When CrWV2 in P4/mmm is calculated with r2SCAN meta-GGA, the energy above the ground-state hull is 43 meV atom⁻¹, the E_coh is 5.20 eV per atom, the density of states at the Fermi level is 0.91 per eV per atom, the band-structure Sommerfeld coefficient γ_band is 8.60 mJ/(mol K²), the volumetric mass density is 10.28 g cm⁻³ and the formation enthalpy with spin-orbit coupling is 0.002 eV per atom. We ran PBEsol+DMFT on ScNbGe in P4/nmm and found that its Sommerfeld constant is 10.254 mJ/(mol K²). We ran PBEsol+DMFT on Pb2AgCu3S4Se2 in P1 and found that its Sommerfeld constant is 20.95 mJ/(mol K²). We ran r2SCAN meta-GGA on InPd2BaSb in P4/nmm and found that its energy above the ground-state hull is 49 meV atom⁻¹, its E_coh is 3.84 eV per atom, its density of states at the Fermi level is 0.73 per eV per atom, its band-structure Sommerfeld coefficient γ_band is 8.60 mJ/(mol K²), its volumetric mass density is 7.95 g cm⁻³ and its formation enthalpy with spin-orbit coupling is -0.802 eV per atom. When Co9Ge4B2 in I-42m is calculated with PBEsol+DMFT at 600 K with a fixed double counting, the relative DMFT spectral weight of the magnetic ions at the poorer gap edge (taken as 0 for no gap or a gap set by a wide band) is 0.00 % and the electronic heat capacity coefficient by DMFT is 56.5 mJ/(mol K²). When VIr2Ga in Fm-3m is calculated with PBEsol+DMFT, the Sommerfeld constant is 45.20 mJ/(mol K²). We ran r2SCAN meta-GGA on CuIrZr in Cmcm and found that its energy above the ground-state hull is 0.0 meV atom⁻¹, its E_coh is 6.22 eV per atom, its density of states at the Fermi level is 0.59 per eV per atom, its band-structure Sommerfeld coefficient γ_band is 4.14 mJ/(mol K²), its volumetric mass density is 11.75 g cm⁻³ and its formation enthalpy with spin-orbit coupling is -0.644 eV per atom. We ran r2SCAN meta-GGA on GaPt2Si2 in P6_3/mmc and found that its energy above the ground-state hull is 0.0 meV atom⁻¹, its E_coh is 5.35 eV per atom, its density of states at the Fermi level is 0.27 per eV per atom, its band-structure Sommerfeld coefficient γ_band is 3.20 mJ/(mol K²), its volumetric mass density is 10.53 g cm⁻³ and its formation enthalpy with spin-orbit coupling is -0.630 eV per atom. When Pd3Zr3Sb4 in I-43d is calculated with r2SCAN meta-GGA, the phonon entropy Sph(50 K) is 45 J/(mol K), the phonon entropy Sph(100 K) is 142 J/(mol K), the phonon entropy Sph(200 K) is 288 J/(mol K), the phonon entropy Sph(298 K) is 381 J/(mol K), the phonon entropy Sph(600 K) is 552 J/(mol K) and the phonon entropy Sph(1000 K) is 679 J/(mol K). We ran PBEsol+DMFT on WCuS4 in P2/c (under 4 GPa pressure) and found that its Sommerfeld constant is 7.626 mJ/(mol K²). Experimentally, InTe (I4/mcm) has a heat capacity of 50.68 J/(mol K) (298.15 K, adiabatic calorimetry). When NaCl-type indium(II) telluride (InTe) is calculated with r²SCAN+rVV10, the constant-volume heat capacity at 50 K is 31.8 J/(mol K), the constant-volume heat capacity at 100 K is 44.2 J/(mol K), the constant-volume heat capacity at 200 K is 48.4 J/(mol K), the constant-volume heat capacity at 298 K is 49.2 J/(mol K), the constant-volume heat capacity at 600 K is 49.8 J/(mol K) and the constant-volume heat capacity at 1000 K is 49.8 J/(mol K). We ran a learned potential, quasi-harmonic to first order, at constant pressure, without any electrons' part, on a structure that the potential relaxed and DFT didn't on MnAl2O5 in Cmcm and found that its Cp at 300 K (MLIP) is 134.4 J/(mol K).